Computed values

DFT-r2SCAN gives Ru2ZnB (Cmcm) a ρλ product along the least favorable axis of 30.4 ×10⁻¹⁶ Ω m².
r2SCAN+U+rVV10 predicts that W$_{2}$O$_{2}$Te$_{3}$Se$_{4}$Cl$_{8}$ (Cc) has a number of 5p electrons per tellurium atom in filled states of 3.1, a centroid of the occupied Te 5p PDOS (E$_{VBM}$ = 0) of -3.40 eV, a number of 4p electrons per selenium atom in filled states of 4.1, a centroid of the occupied Se 4p PDOS (E$_{VBM}$ = 0) of -2.48 eV, a number of 3p electrons per chlorine atom in filled states of 5.4 and a centroid of the occupied Cl 3p PDOS (E$_{VBM}$ = 0) of -3.09 eV.
DFT-r2SCAN predicts that BaLaCuS$_{2}$Se (Cmcm) has a longest La bond length in the first coordination shell of 2.968 angstrom.
DD-RSH-CAM gives CaScO(BO$_{3}$) (Pnma) a theoretical band gap of 8.27 eV.
DFT-r2SCAN gives Mg$_{2}$RhAg (P4/mmm) a shear elastic modulus of 43.1 GPa, an elastic modulus of 112 GPa, a Poisson's ratio of 0.30, a calculated density of 6.61 g cm⁻³, an inverse volume compressibility of 89.2 GPa and a universal anisotropy index A^U of 1.5.
DFT-r2SCAN predicts that K$_{3}$H$_{2}$F (I4/mmm) (remark: without LO-TO splitting) has a maximum zone-center phonon frequency (no LO-TO splitting) of 742 cm⁻¹.
r2SCAN+rVV10 gives CuBSe$_{2}$(110) [I$\bar{4}$2d] on top of ScBO$_{3}$(10$\bar{1}$4) [R$\bar{3}$c] a work of separation of 0.67 J/m², a shortest nearest-neighbor distance across the interface of 1.43 angstrom and an interface dipole potential of 0.66 eV.
DFT-HSE06 predicts that a film of ZnSnAs$_{2}$(101) [I$\bar{4}$2d] on ZnGeAs$_{2}$(101) [I$\bar{4}$2d], coincidence cell 2 (remark: not checked against measurements) has a valence band offset of ZnSnAs$_{2}$ with respect to ZnGeAs$_{2}$ of 0.03 eV and a conduction band offset of ZnSnAs$_{2}$ with respect to ZnGeAs$_{2}$ of -0.36 eV.
r2SCAN+U shifted to the HSE06 gap predicts that MnFeNb$_{4}$O$_{12}$ (P2$_{1}$) has a long-wavelength refractive index of 2.31, an electronic contribution to the dielectric constant of 5.34, an index of refraction n for 589 nm light of 2.43, a long-wavelength birefringence of 0.104, a birefringence at 589 nm of 0.136 and a direct-transition absorption onset at α = 1 × 10⁴ cm⁻¹ of 2.68 eV.
r2SCAN+U predicts that SrCoO$_{3}$ (C222$_{1}$) has an AFM–PM transition temperature T$_{N}$ of 34 K, a mean-field ordering temperature of 56 K, a θ$_{CW}$ of 30 K, a bandwidth of spin-wave excitations of 54 meV and a highest magnon speed of 4.3 km/s.
r2SCAN+rVV10 gives ZrGeTe$_{3}$Se (Cmc2$_{1}$) a centroid of the occupied Te 5s PDOS (E$_{VBM}$ = 0) of -11.08 eV, a number of 5p electrons per tellurium atom in filled states of 4.2, a centroid of the occupied Te 5p PDOS (E$_{VBM}$ = 0) of -2.76 eV, a number of 4p electrons per selenium atom in filled states of 4.3 and a centroid of the occupied Se 4p PDOS (E$_{VBM}$ = 0) of -3.51 eV.
DFT-r2SCAN predicts that PaCo$_{2}$SiC (Cmcm) has a Pa-6d N(E$_{F}$) per eV per Pa atom of 0.30, a Pa-5f N(E$_{F}$) per eV per Pa atom of 0.90, a Co-3d N(E$_{F}$) per eV per Co atom of 0.66, a Si-3p N(E$_{F}$) per eV per Si atom of 0.18 and a C-2p N(E$_{F}$) per eV per C atom of 0.21.
DFT-r2SCAN predicts that LaAg$_{8}$Al$_{4}$ (I4/mmm) has a lightness (L*) of 83, a redness (a*) of 0.00, a b* of 5 and a metric chroma C*$_{ab}$ of 5.
r2SCAN+rVV10 with HSE06 band edges gives a WSi$_{2}$N$_{4}$/PtTe$_{2}$ heterobilayer a conduction band offset of WSi$_{2}$N$_{4}$ with respect to PtTe$_{2}$ of 0.866 eV.
DFT-PBEsol gives a Ge$_\text{V}^{0}$ center in SrGeV$_{2}$O$_{8}$ (P$\bar{3}$) (36 atoms per supercell, pure elements as reference) a formation energy of 5.22 eV.
DFT-r2SCAN predicts that CaMgRu$_{2}$Ge$_{2}$ (P4mm) has a shear elastic modulus of 43.1 GPa, an elastic modulus of 110 GPa, a Poisson's ratio of 0.28, a calculated density of 6.02 g cm⁻³, an inverse volume compressibility of 82.1 GPa and a universal anisotropy index A^U of 0.72.
DFT-r2SCAN predicts that Sc$_{3}$Pd$_{4}$In (R$\bar{3}$m) has a ΔH$_{f}$ of -0.89 eV/atom.
r2SCAN+rVV10 gives Hg2OI (C2/c) (at 300 K) a phonon frequency below which 50% of the heat is carried of 36 cm⁻¹ and a phonon frequency below which 90% of the heat is carried of 178 cm⁻¹.
MACE-MPA-0 (machine-learned potential) predicts that Ti$_{3}$Pt$_{2}$CoAl$_{3}$ (P$\bar{6}$2m) has a ΔH$_{f}$ of -0.79 eV/atom.
MACE-MPA-0 (machine-learned potential) gives Cu$_{2}$ZnY$_{2}$Se$_{5}$ (Cm) (using the Cu$_{2}$ZnIn$_{2}$Se$_{5}$ cell parameters) a lowest q = 0 optical phonon frequency ν$_{opt}$ (minus sign if imaginary) of 27.73 cm⁻¹.
DFT-r2SCAN gives Zr$_{6}$MnSe$_{2}$ (P$\bar{6}$2m) a number of 4d electrons per zirconium atom in filled states of 3.2, a mean energy of the filled zirconium 4d states measured from the Fermi level of -1.82 eV, a number of 3d electrons per manganese atom in filled states of 5.8, a mean energy of the filled manganese 3d states measured from the Fermi level of -2.27 eV, a number of 4p electrons per selenium atom in filled states of 4.4 and a mean energy of the filled selenium 4p states measured from the Fermi level of -5.58 eV.
revTPSS predicts that WAl$_{12}$ (Im$\bar{3}$) has a volume of 16.4 Å^3/atom.
HSE06+SOC gives mobile electrons in Si$_{2}$(CN$_{2}$)N$_{2}$ (Aea2) a S (900 K, doping 1e+18 cm⁻³) of -727 μV/K, a S (900 K, doping 1e+19 cm⁻³) of -529 μV/K, a S (900 K, doping 1e+20 cm⁻³) of -334 μV/K and a S (900 K, doping 1e+21 cm⁻³) of -158 μV/K.
DFT-r2SCAN predicts that a (010)-oriented LaWB$_{4}$ surface (Pbam) has a surface energy σ of 2.07 J/m².
DFT-r2SCAN gives Y5Pd2As (I4/mcm) an ω$_{p}$ of 1.93 eV, a Fermi velocity v$_{F}$ (rms) of 2.67 ×10⁵ m/s, a figure of merit ρ$_{0λ}$ of 37.9 ×10⁻¹⁶ Ω m², a lowest plasma frequency ω$_{p}$ of 1.91 eV, a largest intraband plasma frequency of 1.96 eV and a ρλ product along the best axis of 37.8 ×10⁻¹⁶ Ω m².
DFT-r2SCAN gives GdRhGa (P$\bar{6}$2m) a DOS within ~0.2 eV of E$_{F}$ of 0.632 states/eV per atom, a near-E$_{F}$ spin polarization of 6.07 % and a highest spin moment of any atom of 6.844 Bohr magnetons.
r2SCAN+rVV10 gives C$_{6}$H$_{5}$CuN$_{4}$O$_{2}$S (P2$_{1}$/c) a volume of 10.7 Å^3/atom. Experimentally, C6H5CuN4O2S (P21/c) has a volume of 11.62 Å³/atom (296 K, diffraction).
DFT-r2SCAN gives VRe (Imma) a cell parameter a of 3.022 angstrom, a lattice constant b of 4.240 angstrom, a length of lattice vector c of 8.634 angstrom, a calculated density of 14.24 g cm⁻³, an average nearest-neighbor distance ⟨d$_{NN}$⟩ of 2.604 angstrom and a shortest Re nearest-neighbor distance of 2.604 angstrom.
r2SCAN+U gives PbCo(PO4)2 (C2/m) a ΔH$_{f}$ of -1.94 eV/atom.
DFT-r2SCAN predicts that Ag4HgSi2S7 (Cc) has a single-crystal elastic constant C46 of 0.3 GPa.
DFT-r2SCAN predicts that ordered Ta$_{0.5}$Nb$_{0.5}$Sn$_{2}$ (I422) has a cell parameter a of 6.951 angstrom, a length of lattice vector c of 5.554 angstrom, a calculated density of 9.264 g cm⁻³, an average nearest-neighbor distance ⟨d$_{NN}$⟩ of 2.899 angstrom, a shortest Sn–X distance (X in the first shell) of 2.960 angstrom and a longest Sn bond length in the first coordination shell of 3.696 angstrom.
WC predicts that TiGe (Cmcm) (on the lattice of ZrGe) has a DOS within ~0.2 eV of E$_{F}$ of 0.776 states/eV per atom and a Fermi-surface average of v$_{F}$ of 2.461 10⁵ m/s.